Simulation summary

- Pt (space group Fm-3m, No. 225): r2SCAN directionally averaged linear thermal expansion coefficient αL at 1000 K 10.5 ppm/K, directionally averaged linear thermal expansion coefficient αL at 1300 K 10.7 ppm/K
- Ba4Hf3O10 (space group I4/mmm, No. 139): r2SCAN directionally averaged linear thermal expansion coefficient αL at 1000 K 8.5 ppm/K, directionally averaged linear thermal expansion coefficient αL at 1300 K 8.5 ppm/K
- 3R-CaSi2 (space group R-3m, No. 166): r2SCAN directionally averaged linear thermal expansion coefficient αL at 1000 K 10.3 ppm/K, directionally averaged linear thermal expansion coefficient αL at 1300 K 10.3 ppm/K
- La2SnO2S3 (space group Pnma, No. 62): r2SCAN directionally averaged linear thermal expansion coefficient αL at 100 K 9.1 ppm/K, directionally averaged linear thermal expansion coefficient αL at 200 K 12.1 ppm/K, directionally averaged linear thermal expansion coefficient αL at 300 K 13.1 ppm/K, directionally averaged linear thermal expansion coefficient αL at 400 K 13.6 ppm/K, directionally averaged linear thermal expansion coefficient αL at 500 K 13.8 ppm/K, directionally averaged linear thermal expansion coefficient αL at 700 K 14.0 ppm/K
- Mo2Ga2C (space group P63/mmc, No. 194): r2SCAN directionally averaged linear thermal expansion coefficient αL at 100 K 4.6 ppm/K, directionally averaged linear thermal expansion coefficient αL at 200 K 6.8 ppm/K, directionally averaged linear thermal expansion coefficient αL at 300 K 7.7 ppm/K, directionally averaged linear thermal expansion coefficient αL at 400 K 8.2 ppm/K, directionally averaged linear thermal expansion coefficient αL at 500 K 8.4 ppm/K, directionally averaged linear thermal expansion coefficient αL at 700 K 8.7 ppm/K
- CoNiSi4 (space group P4/mmm): r2SCAN directionally averaged linear thermal expansion coefficient αL at 1000 K 9.9 ppm/K, directionally averaged linear thermal expansion coefficient αL at 1300 K 10.0 ppm/K
- BeTe (space group F-43m, No. 216): r2SCAN directionally averaged linear thermal expansion coefficient αL at 100 K 2.8 ppm/K, directionally averaged linear thermal expansion coefficient αL at 200 K 6.4 ppm/K, directionally averaged linear thermal expansion coefficient αL at 300 K 8.4 ppm/K, directionally averaged linear thermal expansion coefficient αL at 400 K 9.3 ppm/K, directionally averaged linear thermal expansion coefficient αL at 500 K 9.8 ppm/K, directionally averaged linear thermal expansion coefficient αL at 700 K 10.3 ppm/K [observed: linear thermal expansion coefficient = 7.66 10⁻⁶/K (300 K, handbook value)]
- Y6WO12 (space group R-3, No. 148): r2SCAN directionally averaged linear thermal expansion coefficient αL at 100 K 3.8 ppm/K, directionally averaged linear thermal expansion coefficient αL at 200 K 6.8 ppm/K, directionally averaged linear thermal expansion coefficient αL at 300 K 8.1 ppm/K, directionally averaged linear thermal expansion coefficient αL at 400 K 8.8 ppm/K, directionally averaged linear thermal expansion coefficient αL at 500 K 9.2 ppm/K, directionally averaged linear thermal expansion coefficient αL at 700 K 9.5 ppm/K
- Sn7GeO16 (space group Immm, No. 71): r2SCAN directionally averaged linear thermal expansion coefficient αL at 100 K 0.9 ppm/K, directionally averaged linear thermal expansion coefficient αL at 200 K 2.6 ppm/K, directionally averaged linear thermal expansion coefficient αL at 300 K 3.9 ppm/K, directionally averaged linear thermal expansion coefficient αL at 400 K 4.7 ppm/K, directionally averaged linear thermal expansion coefficient αL at 500 K 5.1 ppm/K, directionally averaged linear thermal expansion coefficient αL at 700 K 5.6 ppm/K